Simulation summary

formula & symmetry & system & observed & method & remark & result \\
\hline
CaCu4As2 & R-3m & - & - & DFT (r2SCAN) & - & heat of formation -0.41 eV per atom \\
2H-WS2 & P63/mmc & - & volume 17.68 Å³/atom (diffraction) & DFT (LDA) & - & atomic volume 17.1 A^3/atom \\
SrNb2O6 & P-31m & -2.4% biaxial strain in the (0001) plane & - & SevenNet-0 (machine-learned potential) & - & strain energy E$_s$ 11.65 meV per atom; avg. in-plane stress (+ = tension) -5.137 GPa \\
trigonal Al$_4$N$_{10}$ScTi$_5$ & P3m1, #156 & spin-orbit: if heavy & - & DFT (r2SCAN) & - & α²F-weighted log-average phonon energy from r2SCAN, including any correction for SOC 28.9 meV; r2SCAN London penetration depth λ$_L$ in the clean limit, including any SOC correction 78 nm; coherence length ξ of the defect-free superconductor from r2SCAN, with any correction for spin-orbit interaction 37 nm; relative spread of the superconducting gap over the Fermi surface (r2SCAN, with any SOC correction) 29 %; product λ⟨ω²⟩ of EPC constant and mean square phonon frequency in r2SCAN, with any SOC correction 1048 meV² \\
orthorhombic IrMnPtTa & Pmmm, #47 & (100) face, outermost layer TaPt, subsurface MnIr and, on the other side, outermost layer MnIr, subsurface TaPt & - & DFT (r2SCAN) & - & averaged surface energy E$_{surf}$ 2.54 J/m^2; directionally averaged mean tensile surface stress f 3.9 N/m \\
Ba3BiSb & P21/c & - & - & r2SCAN+rVV10 & - & Pugh ratio (K/G) 2.18; v$_l$ 2.61 km s⁻¹; shear wave velocity 1.39 km s⁻¹; mean sound velocity v$_m$ 1.56 km s⁻¹; θ$_{Debye}$ 130 K; minimum lattice thermal conductivity 0.24 W/m-K \\
orthorhombic NbNiPd & Pmmn, #59 & - & - & DFT (r2SCAN) & - & spectral reflectance R(λ) at 450 nm 55 %; spectral reflectance R(λ) at 550 nm 54 %; spectral reflectance R(λ) at 633 nm 56 %; spectral reflectance R(λ) at 650 nm 56 % \\
Ag3ZrF7 & Cm & on the lattice of Ag3TiF7 & - & hybrid DFT (HSE06) & - & computed minimum direct band gap 3.416 eV \\
Ge$_{33}$Se$_{67}$ glass & - & - & - & r2SCAN+rVV10 & a learned potential made the glass & mass density (ρ) 4.083 g/cc; E 15.166 GPa; average coordination number Z 2.657; average nearest-neighbor bond length 2.381 Å; ΔE$_{form}$ -0.191 eV per atom \\
tetragonal AgAu$_4$Zn$_5$ & P4/mmm, #123 & - & - & DFT (r2SCAN) & - & real relative permittivity (n² − k²) at 633 nm -11; imaginary part of the dielectric function at 633 nm 9.2 \\
BaYCuTe3 & Cmcm & Ba vacancy, in the growth that favours it most & - & r2SCAN+rVV10 with HSE06 band edges & - & formation energy E$_f$ of the defect with charge 0 for a Fermi level at the top of the valence band 1.29 eV; formation energy E$_f$ of the defect with charge -1 for a Fermi level at the top of the valence band 1.31 eV; formation energy E$_f$ of the defect with charge -2 for a Fermi level at the top of the valence band 1.41 eV \\
orthorhombic Ca$_4$Cu$_3$Ga & Pmm2, #25 & - & - & DFT (r2SCAN) & - & heat of formation -0.20 eV per atom \\